Computed values

CsLuTh3As5 (R3m)
functional: PBE
volume: 29.7 Å³/atom

Na2CdSe2 (P-3m1)
functional: r2SCAN+rVV10
volume: 24.6 Å³/atom

ZnMn2O4 (Fddd)
functional: r2SCAN+U+rVV10
volume: 10.7 Å³/atom
measured: ZnMn2O4 (I41/amd): volume 10.80 Å³/atom (diffraction)

orthorhombic U4BN4 (Cmcm, No. 63)
functional: r2SCAN
volume: 13.8 Å³/atom

wurtzite aluminum nitride (P6_3mc, No. 186), pressurized to 8 GPa
functional: MEAM (force field)
volume: 10.1 Å³/atom
measured: AlN (P63mc) at ambient pressure: volume 10.43 Å³/atom (diffraction)

monoclinic Tl2SnS3 (P2_1/m, No. 11)
functional: r2SCAN+rVV10
volume: 25.4 Å³/atom
measured: Tl2SnS3 (C2/m): volume 27.15 Å³/atom (diffraction)

rock-salt LaS (Fm-3m), +3% biaxial strain in the (001) plane
functional: PBEsol
volume: 25.8 Å³/atom
measured: unstrained LaS (Fm-3m): volume 25.08 Å³/atom (diffraction)

Na2PdCl4 (I4/m), no spin
functional: r2SCAN
volume: 24.5 Å³/atom
measured: Na2PdCl4 (P4/ncc): volume 24.56 Å³/atom (diffraction)

rhombohedral Sr3Ge2O4Te3 (R3m, No. 160)
functional: r2SCAN+rVV10
volume: 23.0 Å³/atom

chromium aluminum carbide MAX phase
functional: PBEsol
volume: 10.8 Å³/atom

chalcopyrite lithium aluminum telluride
functional: PBEsol
volume: 29.5 Å³/atom

orthorhombic Al3PN2 (Cmc2_1, No. 36)
functional: PBEsol
volume: 13.0 Å³/atom

tetragonal BPS4 (boron thiophosphate) (I-4, No. 82)
functional: PBEsol
volume: 18.5 Å³/atom
measured: BPS4 (I222): volume 22.15 Å³/atom (diffraction)

C15 ZrCo2 (Fd-3m, No. 227)
functional: r2SCAN
volume: 14.0 Å³/atom
measured: volume 13.89 Å³/atom (diffraction)

NaCaScF6 (P3)
functional: r2SCAN
volume: 11.2 Å³/atom

B1 lanthanum monotelluride
functional: MACE-MPA-0 (machine-learned potential)
volume: 34.1 Å³/atom
measured: volume 33.11 Å³/atom (diffraction)

orthorhombic HgBrCl (Pnma, No. 62)
functional: r2SCAN+rVV10
volume: 28.6 Å³/atom

Bi2O2Se (P-3)
functional: r2SCAN
volume: 21.0 Å³/atom
measured: Bi2O2Se (I4/mmm): volume 18.49 Å³/atom (diffraction)

monoclinic FeVOF6 (P2_1, No. 4)
functional: r2SCAN+rVV10
volume: 13.5 Å³/atom

monoclinic Tl4Sn2SiO3(PO4)2 (P2_1, No. 4)
functional: r2SCAN+rVV10
volume: 17.9 Å³/atom

orthorhombic NaV2F5 (Imm2, No. 44)
functional: r2SCAN+U
volume: 12.5 Å³/atom

orthorhombic TlHgF3 (Pnma, No. 62)
functional: r2SCAN
volume: 17.0 Å³/atom

CaFeO2Br (Cmcm)
functional: r2SCAN+rVV10
volume: 15.9 Å³/atom

hexagonal KSnSb (P6_3mc, No. 186)
functional: PBEsol
volume: 35.8 Å³/atom
measured: volume 35.89 Å³/atom (diffraction)